Computed values

PtTe, atomically thin sheet, parallel bilayer, Te-on-Te stacking
functional: r2SCAN meta-GGA
DOS near E_F (about ±0.2 eV): 0.528 states/eV per atom

Sr2FeInO5 (Ima2, #46)
functional: r2SCAN meta-GGA
current spin polarization along the optimal direction: 0.0 %
maximum altermagnetic spin splitting: 0.00 eV
mean altermagnetic band splitting: 0.000 eV
energy by which the lowest altermagnetic ordering is favored over its best non-AM competitor: -0.2 meV per magnetic atom

Li4HCl3 (Pm-3m)
functional: PBE+D3(BJ)
conduction-band effective mass: 0.68 m0

NaPbP (R3m, #160)
functional: r2SCAN meta-GGA
ε_inf: 10.38
minimum optical vibrational frequency: 94 cm⁻¹
highest zone-centre vibrational frequency including the LO shift: 290 cm⁻¹
frequency of Na vibrating in phase with its periodic images: 127 cm⁻¹

YGaO3 (R3c)
functional: r2SCAN meta-GGA
directionally averaged hole effective mass (harmonic mean): 2.213 m0
polycrystalline shear modulus in the Voigt-Reuss-Hill approximation: 76.86 GPa
VRH Young's modulus: 197.4 GPa
highest Gamma-point phonon wavenumber of the calculated cell: 699.6 cm⁻¹
Y2O3–Ga2O3 mixing energy (R-3c endmembers as reference): -1.419 meV atom⁻¹
Poisson's ratio (Hill): 0.284

K2FeF6 (C2/m, #12)
functional: r2SCAN meta-GGA
total magnetic moment per atom: 0.00 μB per atom

Cs2LiGdI6 (Fm-3m)
functional: DFT (PBE)
cell volume per atom: 44.8 Å^3/atom

KGdO2 (R-3m, #166)
functional: r2SCAN meta-GGA
total magnetic moment per atom: 0.00 μB per atom

Y2Co17C (C2/m)
functional: r2SCAN meta-GGA
mass per unit volume: 8.09 g/cm3
formation energy ΔE_cp relative to the most competing phases: 48 meV atom⁻¹
E_coh: 4.85 eV/atom
DOS at the Fermi level: 0.78 per eV per atom

Pb2(C2O4)Cl2 (C2/m, #12)
functional: r2SCAN, of the electrons alone, at long wavelengths
refraction index: 2.056
birefringence: 0.158

HgZnS2 (P3m1, #156), Ag at the Hg position (Ag_Hg) (site 1 of 2), 1 of 8 replaced
functional: HSE06 hybrid DFT
calculated widest band gap in the vicinity of the Fermi level: 1.147 eV
calculated energy gap between occupied and unoccupied states: 0.000 eV

NiPd2Cl6 (C2/m)
functional: r2SCAN+U
maximum local magnetic moment: 1.68 Bohr magnetons
magnetisation μ_0M: 0.00 T
min(E_non-FM) − E_FM: -3 meV per magnetic atom

NaPd3TeCl (I4/mmm, #139)
functional: r2SCAN+rVV10
ΔE_f: -0.78 eV/atom

K4ZnBi2 (R-3m, #166)
functional: HSE06 hybrid DFT
calculated band-gap energy: 1.00 eV

fluorite-type AuGa2
functional: r2SCAN meta-GGA
cell volume per atom: 18.9 Å^3/atom
experiment: volume 18.57 Å³/atom (diffraction)

La2AlO3N (I4mm, #107)
functional: r2SCAN meta-GGA
cell volume per atom: 13.0 Å^3/atom